Laboratory data

When GeP2H16C6I2 (P-1, 54 atoms per cell, 120 K, diffraction) is measured, the unit cell volume is 667.5 Å³, or 12.36 Å³ per atom.

When TmMgPb (I4/mmm, Z = 4, 295 K, powder X-ray diffraction) is measured, the unit cell volume is 302.4 Å³, or 25.20 Å³ per atom.

Researchers measured Ba4Nd2Cu2O9 (P-4n2, 34 atoms per cell, diffraction) and found that its unit cell volume is 564.5 Å³, or 16.60 Å³ per atom.

Researchers measured YVO4 (zircon, I41/amd, 24 atoms per cell) and found that its unit cell volume is 318.9 Å³, or 13.29 Å³ per atom.